Within HSE06, the (201̄) face of Cd(H₂PO₃)₂·H₂O (space group P1̄) (outermost layer O (out of HO), subsurface H (out of HO) and CdH₂PO₃, from the bulk band edges) is found to have a surface ionization potential of 8.8 eV.

Within r2SCAN, Au₆Cd₈Al (space group R3̄) is found to have a ρ_calc of 11.30 g/cm^3, an E_hull (compound itself excluded from the hull) of -1 meV atom⁻¹, an E_coh of 2.42 eV/atom and a density of states at the Fermi energy of 0.32 per eV per atom.

Within HISS, Pt₂CuAl (space group P4/mmm) is found to have a calculated band gap E_g of 0.0 eV.

Within r2SCAN with HSE06 band edges, a missing Si atom (VSi) in Ag₁₀Si₃S₁₁ (space group P1̄) (site 2i at 0.19 0.18 0.06, in the growth that favours it most) is found to have a ΔE_f(q = +2) with the Fermi energy at the VBM of 1.06 eV, a ΔE_f(q = +1) with the Fermi energy at the VBM of 1.68 eV, a ΔE_f(q = 0) with the Fermi energy at the VBM of 1.97 eV and a ΔE_f(q = -4) with the Fermi energy at the VBM of 6.37 eV.

Sc₅GeS₅ (space group C2/m) was studied in r2SCAN, where its K_0 equals 84 GPa.

Within rVV10, Cd₂Al₂Se₅ (space group P3̄m1) (on the lattice of Mg2Al2Se5) is found to have a lowest zone-center optical phonon frequency (negative if imaginary) of 29.88 cm⁻¹.

SrNiSn₃ (space group I4mm) was studied in PBEsol with spin–orbit coupling, where its temperature coefficient of resistivity at 300 K equals 0.35 % per K, its specific electrical resistance at 77 K equals 4.1 μΩ-cm, its 8 nm wire resistivity at 300 K along the best of three axes equals 40 μΩ-cm, its electronic mean free path λ at T = 300 K weighted by contribution to the current equals 10 nm, its Drude scattering time τ at 300 K equals 14 fs and its electronic thermal conductivity κ_e at 300 K estimated using the Wiedemann-Franz law equals 35 W/(m K).

Within r2SCAN+U, BaGdFe₂O₅ (space group Pmma) is found to have a volume per atom of 13 Å³/atom. Experiment gives it a volume of 13.10 Å³/atom (diffraction).

The (102̄) face of SrAg₂MnV₂O₈ (space group C2/c) (outermost layer O, subsurface O, O and V, from the bulk band edges) was studied in HSE06, where its surface electron affinity (EA) equals 3.5 eV.

Within r2SCAN, Ba₇RhAu₄ (space group Cm) is found to have a K_0 of 24 GPa.

Ni₅Pt (space group Amm2) was studied in r2SCAN, where its electron occupation of the 3d subshell per nickel atom equals 8.8, its centroid of the occupied Ni 3d PDOS (E_F = 0) equals -2.20 eV, its electron occupation of the 5d subshell per platinum atom equals 9.0 and its centroid of the occupied Pt 5d PDOS (E_F = 0) equals -4.20 eV.

Within r2SCAN+rVV10, the (011) face of Hg₃Te₂Se (space group Imm2) (outermost layer half a plane of Hg, subsurface Te) is found to have an electron work function of 5.2 eV.

Within r2SCAN, La₃Pt₄Al₇ (space group C2/m) is found to have a Fermi-level density of states of 0.48 per eV per atom.

C14H8CuF4O5 (space group P-1) was studied in r2SCAN+rVV10, where its magnetic moment equals 0.0 μB per atom.

Within r2SCAN+U+rVV10 shifted to the HSE06 gap, Sn₂WF₈ (space group C2/m) is found to have a n (λ = 589 nm, E at 34° to c) of 1.77, a refractive index n_b at 589 nm of 1.85 and a refractive index at 589 nm for light polarized at 17° to a of 1.92.

Within r2SCAN+rVV10, BaBiBSe₄ (space group P2₁/m) is found to have an average Ba Bader charge of 1.47 e, an average Bi Bader charge of 1.21 e, an average B Bader charge of 0.85 e and an average Se Bader charge of -0.88 e.

Within r2SCAN, NaHgAsO₄ (space group Cmcm) is found to have a formation energy from the elements of -1.3 eV/atom.

Sr₂NiAgP₂ (space group P6̄m2) was studied in r2SCAN, where its Fermi-level density of states equals 0.34 per eV per atom.

Within r2SCAN, Hf₂Pt₉Ga (space group P4/mmm) is found to have a calculated band gap E_g of 0.0 eV.

Within r2SCAN, MgAg₆Ge (space group P4/mmm) is found to have a real part of the dielectric constant at a wavelength of 633 nm of -20 and an imaginary dielectric function ε_2(633 nm) of 11.

Within SOGGA, Mo₅Sn (space group Cmmm) is found to have a formation energy from the elements of 0.1 eV/atom.

Within r2SCAN+rVV10, Ag₉Si₂O₈(NO₃) (space group P1) is found to have a ρ_calc of 6.50 g/cm^3, an E_hull (compound itself excluded from the hull) of 6 meV atom⁻¹ and an E_coh of 4.18 eV/atom.

TiSe₂ (space group P6₃mc) was studied in r2SCAN+rVV10, where its electric field gradient V_zz at Ti equals -2.26 ×10²¹ V/m², its quadrupole asymmetry parameter for titanium equals 0.00, its abs(C_Q) for Ti equals 13.5 MHz and its max. NQR freq. (Ti) equals 2.90 MHz.

ZrNiGe (space group P-62m) was studied in Boltzmann equation in r2SCAN (remark: without scattering by electrons; metallic, and in good metals electrons carry most of the heat; the lattice part leaves out scattering by electrons, so may be too high), where its κ_L anisotropy (max/min) at 300 K from the r²SCAN phonon BTE equals 2.38, its 300 K lattice thermal conductivity (LTC) in the lowest-κ direction from r2SCAN Boltzmann transport calculations equals 3.31 W/(m K) and its r2SCAN direction-averaged lattice thermal conductivity κ_L at 300 K equals 4.8 W/(m K).

SrIr3Al2 (space group P6/mmm) was studied in r2SCAN, where its CIELAB lightness L* equals 84, its CIELAB a* equals 3, its CIE b* equals 10 and its colour coordinate C* (CIELAB) equals 11.

Within r2SCAN, Sn₁₇.₂In₉.₉Ga₉.₅O₆₃.₄ glass (remark: a learned potential made the glass) is found to have a static relative permittivity ε_r of 14.1.

double perovskite Ca₂CrSbO₆ was studied in r2SCAN+U, where its magnetic moment equals 0.3 μB per atom. Experimentally, it has a saturation moment per atom of 0.235 μB (polycrystal, 2 K, magnetization).

Within HSE06, a H interstitial defect next to a missing Ge atom (Hᵢ–v_Ge) in zinc-blende Si₀.₅Ge₀.₅ (space group F4̄3m) (an ordered alloy) (remark: v_Ge–H_i(-1) can rearrange into a lower defect; another spin is within 0.1 eV) is found to have a total magnetisation (charge state -1) of 0 Bohr magnetons.

Within r2SCAN+rVV10, Be(0001) [P6₃/mmc] on top of MgS(100) [Fm3̄m] is found to have a minimum atom–atom distance between film and substrate of 2.21 Å and an interface dipole of 0.95 eV.

HfFePt₂ (space group P4/mmm) was studied in r2SCAN, where its imaginary dielectric function ε_2 (interband only) at 3 eV equals 21 and its imaginary dielectric function ε_2 (interband only) at 5 eV equals 10.

MgIn₂ (space group Cmcm) was studied in r2SCAN, where its average Mg Bader charge equals 1.41 e and its average In Bader charge equals -0.70 e.

Within r2SCAN, LaTiAu₂Zn (space group I4̄m2) (remark: without LO-TO splitting) is found to have a highest phonon wavenumber at q = 0 (without LO–TO splitting) of 213 cm⁻¹.